Computed values

* LiBeF3 (C2/c, #15): r²SCAN ΔHf -3.38 eV atom⁻¹ [measured: LiBeF3 (phase not stated): formation enthalpy -394.55 kcal/mol (298 K)]
* InGeAs (Imm2, #44): TASK calculated band-gap energy 0.44 eV
* SiTe2 (I-42d, #122), p-type carriers: HSE06 + SOC 900 K Seebeck coefficient when doped to 1e+18 carriers per cubic centimeter 605 μV/K, 900 K Seebeck coefficient when doped to 1e+19 carriers per cubic centimeter 409 μV/K, 900 K Seebeck coefficient when doped to 1e+20 carriers per cubic centimeter 233 μV/K, 900 K Seebeck coefficient when doped to 1e+21 carriers per cubic centimeter 119 μV/K
* Rb2Cu3RhF12 (R-3m, #166): r²SCAN site-projected magnetic moment of Rh 0.32 μB
* Y4PtSeS2 (P2/m, #10): r²SCAN ρλ along the worst axis 27.2 ×10⁻¹⁶ Ω m²
* Ti4ZnBi (Cmmm, #65): r²SCAN net magnetic moment μ 0.00 μ_B/atom
* Ca2Ag5Zn2 (P4/mmm): r²SCAN density of states at the Fermi level 0.36 per eV per atom
* Na2MnCr2Se6 (C2/m, #12): r²SCAN square root of the per-axis mean-square displacement (MSD) of Na at 298 K 0.148 Å, square root of the per-axis mean-square displacement (MSD) of Mn at 298 K 0.091 Å, square root of the per-axis mean-square displacement (MSD) of Cr at 298 K 0.092 Å, square root of the per-axis mean-square displacement (MSD) of Se at 298 K 0.097 Å
* Ag3CmF7 (Cm, #8): r²SCAN local magnetic moment on Cm 6.27 μB
* La4P2Te (R-3m, #166): r2SCAN+rVV10 N(EF) with SOC 0.47 per eV per atom
* Be4Si3CN8 (C2), -1.2% uniaxial strain along [001]: B3LYP calculated min. direct gap 5.518 eV
* W2MoS2Se2Te2 (P3m1, #156), -1.5% biaxial strain in the (0001) plane: SevenNet-0+D3(BJ) (machine-learned potential) energy relative to the unstrained structure 6.698 meV atom⁻¹, avg. in-plane stress (+ = tension) -3.539 GPa
* LaAu2In (P6_3/mmc, #194): r²SCAN mean La Bader volume 21.7 Å^3, mean Au Bader volume 25.4 Å^3, mean In Bader volume 22.9 Å^3
* hexagonal ZnSe: SevenNet-0 (machine-learned potential) atomic volume 23.7 Å³/atom [measured: volume 22.39 Å³/atom (diffraction)]
* CaF2(110) [Fm-3m] on GaAs(110) [F-43m]: r2SCAN+rVV10 work of separation 0.753 J/m², minimum atom–atom distance between film and substrate 2.03 Å, interface dipole -2.03 eV
* quartz (SiO2) (P3_221, #154), point defect Ag_i: r2SCAN with HSE06 band edges (remark: further charges may be stable) FWHM at 300 K of the luminescence from hole capture by a centre of charge -1 0.73 eV
* Sc3Se2S2 (C2/m, #12): r²SCAN shortest bond length from Sc to its first coordination sphere 2.551 Å, maximum distance from Sc to its first-shell neighbors 2.786 Å
* KNa2FeO3 (Pnma, #62): r2SCAN+U mean K Bader volume 19.5 Å^3, mean Na Bader volume 8.8 Å^3, mean Fe Bader volume 9.9 Å^3, mean O Bader volume 18.7 Å^3
* MgZr3Ru2 (P4/mmm): r²SCAN incompressibility 125 GPa
* hexagonal La2O3 (P-3m1), N on O's site: PBE0 (-1/0) CTL above the VBM 2.71 eV
* HfSnPtSe6 (Cm), on the lattice of TiSnPtSe6: rVV10 softest optical mode frequency at q = 0 (negative if unstable) 44.20 cm^-1
* Ba6P3O (Cmc2_1, #36), at 300 K: r2SCAN+rVV10 (remark: metallic, and in good metals electrons carry most of the heat; the lattice part leaves out scattering by electrons, so may be too high) a-axis phonon thermal conductivity κph 1.0 W/mK, lattice thermal conductivity along [010] 0.91 W/mK, lattice thermal conductivity along the c axis 1.5 W/mK
* Be8CoIrAl2 (P-4m2, #115): TASK directionally averaged hole effective mass (harmonic mean) 0.277 m_0, median optical transition energy 3.342 eV
* Sr4PtO6(10-11) (R-3c, #167), terminated by O over 2 Sr, from the bulk band edges: HSE06 surface ionisation energy 3.77 eV
* scheelite HfGeO4: r²SCAN ΔHf -2.90 eV atom⁻¹
* NbPd4Zn5 (P4/mmm): r²SCAN ratio of absorption cross-section to particle volume for a small sphere suspended in water at wavelengths of 400 to 700 nm 20 μm²/μm³, ratio of absorption cross-section to particle volume for a small sphere suspended in water at wavelengths of 700 to 1350 nm 4.2 μm²/μm³
* CsK2Br3 (P-3m1, #164): HSE06 (remark: doubtful: it includes the strain energy of another functional's geometry) ΔHf -1.93 eV atom⁻¹
* TiNi2Pt8 (C2/m, #12): r²SCAN μ_0M_s 0.20 T, spin polarization at the Fermi level -30 %
* ErMg(110) [Pm-3m] on Cu2ZnGeS4(110) [I-42m], lattice match 2: r2SCAN+rVV10 with HSE06 band edges (remark: this method failed a lab check: a barrier's change between two metals on one substrate; 4f levels left out) n-SBH 0.512 eV, p-SBH 1.15 eV
* HfCrAl4 (Pmma, #51): r²SCAN incompressibility 104 GPa
* CrMnCo2 (I4/mmm, #139): r²SCAN ΔHf 0.04 eV atom⁻¹
* GaAl4N2Sb3 (I-4m2, #119): r²SCAN atomic volume 19.5 Å³/atom